Computed values

Q: What does DFT-LDA give for tetragonal ordered ZnGe$_{0.5}$Si$_{0.5}$Sb$_{2}$ in I$\bar{4}$?
A: The ΔH$_{f}$ is 0.0 eV per atom.

In the lab, Ca3Fe2Si3O12 (Ia-3d) shows a formation enthalpy of -5769.1 kJ/mol (andradite, 298 K).
Task: estimate the r2SCAN meta-GGA result for andradite (Ca$_{3}$Fe$_{2}$Si$_{3}$O$_{12}$).
Answer: ΔH$_{f}$ -2.9 eV per atom

Task: estimate the r²SCAN+rVV10 result for TeSe in I4/m.
Answer: ΔH$_{f}$ 0.1 eV per atom

Q: What does r2SCAN meta-GGA give for orthorhombic Mg$_{2}$Cu$_{3}$ intermetallic in Cmce?
A: The ΔH$_{f}$ is 0.0 eV per atom.

Q: What does r2SCAN meta-GGA give for orthorhombic gadolinium iron antimonide (GdFeSb$_{3}$) in Pbcm?
A: The ΔH$_{f}$ is -0.5 eV per atom.

Q: What does r²SCAN+rVV10 give for PdV2Te4 in I41/amd?
A: The ΔH$_{f}$ is -0.4 eV per atom.

Q: What does r²SCAN+rVV10 give for LaYTe3 in C2/c (no spin)?
A: The ΔH$_{f}$ is -1.7 eV per atom.

Q: What does mBEEF give for tetragonal As4 Ge1 V1 Zn2 in I$\bar{4}$2m (remark: not the ground state; doubtful: it includes the strain energy of another functional's geometry)?
A: The ΔH$_{f}$ is -0.1 eV per atom.

Q: What does r2SCAN meta-GGA give for hexagonal Fe1 O1 Se1 Yb1 in P6$_{3}$mc?
A: The ΔH$_{f}$ is -1.8 eV per atom.

Q: What does r²SCAN+rVV10 give for CoIn2S4 in Fd-3m?
A: The ΔH$_{f}$ is -0.7 eV per atom.

Q: What does HSE06+D3 give for chalcopyrite LiGaTe$_{2}$?
A: The ΔH$_{f}$ is -0.7 eV per atom.

Task: estimate the r²SCAN+D4 result for hexagonal Mo1 S1 Se1 in P$\bar{6}$m2.
Answer: ΔH$_{f}$ -0.9 eV per atom

Q: What does r2SCAN meta-GGA give for BaCuMgF7 in P21/c?
A: The ΔH$_{f}$ is -3.1 eV per atom.

Task: estimate the DFT-LDA result for rhombohedral ordered Hg$_{0.5}$Cd$_{0.5}$S$_{0.5}$Te$_{0.5}$ in R3m.
Answer: ΔH$_{f}$ -0.3 eV per atom

Q: What does SevenNet-l3i5 (machine-learned potential) give for cubic K6 O1 Te2 in Fm$\bar{3}$m?
A: The ΔH$_{f}$ is -1.1 eV per atom.

Task: estimate the r2SCAN meta-GGA result for tetragonal Fr2 I5 Mo1 O1 in I4mm (remark: not the ground state).
Answer: ΔH$_{f}$ -1.3 eV per atom

When MgAl2O4 (Fd-3m) is measured, the formation enthalpy is -2299.9 kJ/mol (spinel).
Task: estimate the r2SCAN meta-GGA result for MgAl$_{2}$O$_{4}$ spinel in Fd$\bar{3}$m.
Answer: ΔH$_{f}$ -3.3 eV per atom

Task: estimate the r²SCAN+U result for orthorhombic Cl4 Co1 N1 O3 Rb3 in Pnma.
Answer: ΔH$_{f}$ -1.5 eV per atom

In the lab, TaS2 (P63/mmc) shows a formation enthalpy of -354 kJ/mol (powder, Kubaschewski's thermochemical tables).
Task: estimate the RPA@r²SCAN result for 1T-TaS$_{2}$ in P$\bar{3}$m1.
Answer: ΔH$_{f}$ -1.2 eV per atom

Q: What does r²SCAN+U give for tetragonal rubidium cerium tantalum oxide (RbCeTa$_{2}$O$_{7}$) in P4/mmm?
A: The ΔH$_{f}$ is -3.3 eV per atom.

Task: estimate the r2SCAN meta-GGA result for orthorhombic cesium gold mercury selenide (CsAuHgSe$_{2}$) in Cmme.
Answer: ΔH$_{f}$ -0.7 eV per atom

Task: estimate the HSE06 hybrid DFT result for tetragonal TiPtCu$_{2}$ intermetallic in P4/mmm (remark: doubtful: a missing or small moment may come from starting with too little spin, or none).
Answer: ΔH$_{f}$ -0.3 eV per atom

Q: What does r²SCAN+rVV10 give for MgCdTe2 in I-42d?
A: The ΔH$_{f}$ is -0.8 eV per atom.

Task: estimate the PET-MAD-S 1.6 (machine-learned potential) result for tetragonal cesium zinc fluoride (Cs$_{2}$ZnF$_{4}$) in I4/mmm.
Answer: ΔH$_{f}$ -2.9 eV per atom